Task: estimate the r²SCAN+U result for MnInF$_{5}$ (space group Immm) (remark: has imaginary modes).
Answer: maximum imaginary frequency in the phonon spectrum (given as negative) -126 1/cm, upper limit of the phonon spectrum 699 1/cm and frequency of the uppermost LO branch as q → 0 699 1/cm

Q: What does r²SCAN+rVV10 give for TiZr2S6 (space group C2/m)?
A: The hole conductivity effective mass (directional harmonic mean) is 0.711 m_e.

Q: What does r²SCAN+rVV10 give for Fm-3m Au(111) on R-3m Sr3P2O8(01-15), fit 2?
A: The shortest interatomic distance across the interface is 2.38 Å and the interfacial dipole is 0.694 eV.

Task: estimate the HSE06 result for La2H2ICl3 (space group P3m1).
Answer: calculated direct band gap 4.53 eV, calculated fundamental gap including spin–orbit effects 4.20 eV and calculated min. direct gap (incl. SOC) 4.20 eV

Q: What does r²SCAN+rVV10 with HSE06 band edges give for R$\bar{3}$m CuInO$_{2}$(01$\bar{1}$2)/P$\bar{3}$m1 HfS$_{2}$(0001)?
A: The valence band discontinuity ΔE$_{v}$ (positive if higher in CuInO$_{2}$) is 0.683 eV and the conduction band discontinuity ΔE$_{c}$ (positive if higher in CuInO$_{2}$) is 0.523 eV.

Task: estimate the r2SCAN result for FeNi$_{2}$Ir (space group P4/mmm).
Answer: unscreened Drude plasma energy 5.66 eV, smallest eigenvalue of the unscreened plasma frequency tensor 5.55 eV, ħω of the lowest plasmon 23.91 eV, −Re(ε)/Im(ε) at a wavelength of 633 nm 0.20, solar energy absorption of an opaque layer 32 % and visible light transmittance of a 10 nm film 13 %

Q: What does r2SCAN give for CaFeRh (space group Imma)?
A: The ρλ along the worst axis is 26.6 ×10⁻¹⁶ Ω m².

Q: What does OFR2 give for Fe3Co5 (space group Cmmm)?
A: The formation energy is -0.06 eV per atom.

Task: estimate the r²SCAN+rVV10 result for Ga2Te2Se (space group Cc).
Answer: average vibrational frequency of the gallium atoms 164 1/cm, average vibrational frequency of the tellurium atoms 104 1/cm and average vibrational frequency of the selenium atoms 145 1/cm

Task: estimate the r2SCAN result for Mg$_{14}$HfSb (space group Amm2).
Answer: electronic DOS at the Fermi energy 0.46 per eV per atom

Task: estimate the r²SCAN+rVV10 result for the GaAl$_{2}$N$_{3}$(101) surface (space group Cm).
Answer: specific surface energy 2.44 J m⁻²

Task: estimate the r2SCAN result for MgRhZn (space group Amm2).
Answer: V/N 14.6 Å3/atom

Task: estimate the r2SCAN result for MgAl$_{4}$ (space group Immm).
Answer: elastic modulus c$_{11}$ 124 GPa, elastic modulus c$_{12}$ 62.0 GPa, elastic modulus c$_{13}$ 41.0 GPa, elastic modulus c$_{22}$ 121 GPa, elastic modulus c$_{23}$ 54.8 GPa and elastic modulus c$_{33}$ 111 GPa

Task: estimate the r²SCAN+rVV10 result for C$_{12}$H$_{21}$BrO$_{3}$ (space group P$\bar{1}$).
Answer: C 2p orbital occupancy per atom 2.9, occupied C 2p band center relative to the valence band maximum -4.16 eV, H 1s orbital occupancy per atom 0.7, occupied H 1s band center relative to the valence band maximum -4.61 eV, O 2p orbital occupancy per atom 4.6 and occupied O 2p band center relative to the valence band maximum -3.47 eV

Task: estimate the PET-MAD-S 1.6 (machine-learned potential) result for Au2AgSb (space group P4/mmm).
Answer: V/N 19.8 Å3/atom

Task: estimate the r²SCAN+rVV10 result for Cs$_{3}$AcU$_{2}$Te$_{6}$ (space group C2/m).
Answer: electric field gradient (EFG) V$_{zz}$ at actinium nuclei 6.86 ×10²¹ V/m² and Ac-site field-gradient asymmetry parameter 0.09

Task: estimate the r2SCAN result for WRuB (space group Pnma).
Answer: electric field gradient (EFG) V$_{zz}$ at boron nuclei -0.46 ×10²¹ V/m², B-site field-gradient asymmetry parameter 0.66, absolute value of the nuclear quadrupole coupling constant of boron 0.453 MHz and highest-frequency B NQR line 0.242 MHz

Q: What does r2SCAN give for Sm$_{3}$MnGaS$_{7}$ (space group P6$_{3}$) (absolute temperature 300 K)?
A: The lattice thermal conductivity κ$_{L}$ is 1.8 W/mK, the phonon thermal conductivity of the isotopically pure crystal is 1.8 W/mK, the lattice contribution to the thermal conductivity with 100 nm grains is 1.3 W/mK, the lattice thermal diffusivity is 1.0 mm²/s, the constant-volume heat capacity is 1.76 MJ/(m³ K) and the specific-heat-weighted anharmonic phonon linewidth in percent of frequency is 2.4.

Q: What does HSE06, as a correction to r²SCAN+rVV10 give for the GeSi$_{2}$O$_{6}$(11$\bar{1}$) surface (space group C2/c)?
A: The surface IP (HSE06) is 9.51 eV and the HSE06 electron affinity of the most stable surface is 2.89 eV.

Task: estimate the r2SCAN result for RbLu(SO$_{4}$)$_{2}$ (space group P2/c).
Answer: E above hull 0.0 meV per atom, energy of cohesion 5.06 eV per atom and density ρ 4.45 g/cm^3

Q: What does r²SCAN+rVV10 give for chromium phosphorus tetrasulfide (CrPS$_{4}$) (space group C2/m)?
A: The constant-volume specific heat capacity at 298 K is 0.594 J g⁻¹ K⁻¹.

Task: estimate the optB86b-vdW result for magnesium indium selenide (MgIn$_{2}$Se$_{4}$) (space group Fd$\bar{3}$m).
Answer: V/N 26.2 Å3/atom

Task: estimate the HSE06 result for BaAg$_{2}$CuV$_{2}$O$_{8}$ (space group P$\bar{1}$).
Answer: maximum magnitude of the atomic-sphere moment μ(Cu) 0.77 μ_B

Task: estimate the r2SCAN result for orthorhombic rhodium monogermanide.
Answer: a-axis lattice constant 5.658 Å, b 3.330 Å, unit-cell edge length c 6.422 Å, density ρ 9.636 g/cm^3, ⟨d$_{NN}$⟩ 2.475 Å and shortest Rh–X distance (X any atom) 2.475 Å
In the lab, RhGe (Pnma) shows a = 5.7, b = 3.25, c = 6.48 Å (diffraction, on the paper's own axes) and a density of 9.7 g/cm³ (experimental, not X-ray).

Task: estimate the PBEsol+DMFT result for Ni$_{4}$Rh$_{5}$Zn (space group P4/mmm).
Answer: calculated electronic band gap 0.00 eV

Q: What does r2SCAN give for CaV$_{3}$Sb$_{4}$ (space group Fmmm)?
A: The bulk modulus is 56 GPa.

Task: estimate the r2SCAN result for Ba3BiPd2O9 (space group C2/c) (remark: has imaginary modes; may be too low, without LO-TO splitting).
Answer: upper limit of the phonon spectrum 606 1/cm

Task: estimate the SevenNet-l3i5 (machine-learned potential) result for the Pt$_{8}$Sn(110) surface (space group I4/mmm) (11.8-Å-thick slab).
Answer: specific surface energy 1.65 J m⁻²

Task: estimate the r2SCAN result for Zr$_{3}$FeIr$_{2}$Ga$_{2}$Al (space group Cm).
Answer: net magnetic moment μ 0.22 Bohr magnetons per atom

Task: estimate the PBEsol result for the Ni$_{2}$Ge$_{3}$O$_{8}$(100) surface (space group C2/m) (14.1-Å-thick slab).
Answer: highest spin magnetic moment among all atomic sites 1.565 μ_B

Task: estimate the r²SCAN+U result for Eu$_{2}$Mo$_{2}$O$_{7}$ (space group R$\bar{3}$m).
Answer: elastic modulus c$_{11}$ 303 GPa, elastic modulus c$_{12}$ 115 GPa, elastic modulus c$_{13}$ 117 GPa, elastic modulus c$_{33}$ 319 GPa, elastic modulus c$_{44}$ 77.7 GPa and elastic modulus c$_{14}$ 1.6 GPa

Q: What does r2SCAN give for Ca$_{2}$ScPt$_{2}$ (space group C2/c)?
A: The unscreened Drude plasma energy is 3.02 eV, the smallest eigenvalue of the unscreened plasma frequency tensor is 2.49 eV, the ħω of the lowest plasmon is 11.01 eV, the −Re(ε)/Im(ε) at a wavelength of 633 nm is 0.55, the solar energy absorption of an opaque layer is 43 % and the visible light transmittance of a 10 nm film is 43 %.